Crystal & Symmetry & System & measured & Method & Remark & E$_{form}$ [eV atom⁻¹] \\
\hline
La$_{2}$Cu$_{4}$Zn$_{5}$ & Fmmm & - & - & r2SCAN & - & -0.28 \\
ScNbN$_{2}$ & C2/m & no spin & - & r2SCAN & - & -1.74 \\
Sn$_{4}$As$_{3}$ & R3m & - & - & r2SCAN+rVV10 & - & -0.01 \\
CoBe$_{3}$ & Pm$\bar{3}$m & - & - & PBEsol & - & -0.23 \\
phase II caesium nitrate & - & - & formation enthalpy = -506 kJ/mol (298 K) & r2SCANh & - & -1.05 \\
Ti$_{0.75}$Zr$_{2.25}$Si & P4$_{2}$/n & random alloy & - & r2SCAN & - & -0.54 \\
K$_{3}$ScU$_{2}$Se$_{6}$ & C2/m & - & - & r2SCAN+rVV10 & - & -1.71 \\
IrAsO5 & P212121 & - & - & r2SCAN+rVV10 & - & -0.82 \\
B2 VMn & - & no spin & - & r2SCAN & - & -0.14 \\
La5TiIn2N2 & I4/mmm & - & - & r2SCAN+SOC & - & -0.95 \\
InGa$_{3}$AsSb$_{3}$ & Cm & - & - & PBEsol & - & 0.01 \\
MnFe$_{8}$Pd$_{2}$Ni & Pmm2 & - & - & PET-OMat-S (machine-learned potential) & - & 0.05 \\
Ta2TiWC3 & R3m & - & - & r2SCAN & - & -0.61 \\
Co2F5 & P-1 & - & - & r2SCAN+U & - & -2.20 \\
CsNaCdS2 & I-4m2 & - & - & r2SCAN & - & -1.17 \\
PdSnS$_{2}$ & R$\bar{3}$m & - & - & WC & - & -0.40 \\
Mg$_{2}$PbSiPAs$_{3}$ & P1 & - & - & PBEsol & - & -0.20 \\
SrCd$_{3}$(CO$_{3}$)$_{4}$ & R32 & - & - & r2SCAN & - & -1.72 \\
Ti$_{3}$ZrC$_{3}$ & Cmcm & - & - & LDA & doubtful: it includes the strain energy of another functional's geometry & -0.79 \\
AgAlSiTe$_{2}$Se$_{2}$ & C2 & - & - & LDA & doubtful: it includes the strain energy of another functional's geometry & -0.31 \\
Hg$_{2}$MnZnS$_{2}$Se$_{2}$ & P1 & - & - & MACE-MPA-0 (machine-learned potential) & - & -0.40 \\
ZnCr$_{2}$O$_{4}$ (zinc chromite) & Fd$\bar{3}$m & - & formation enthalpy = -1550 kJ/mol (298 K, thermochemical tables) & r2SCAN & - & -2.28 \\
Ti$_{3}$Fe$_{4}$Sn & P4/mmm & - & - & SevenNet-l3i5 (machine-learned potential) & - & -0.38 \\
MgSc$_{2}$O$_{4}$ & Fd$\bar{3}$m & - & - & r2SCAN & - & -3.56 \\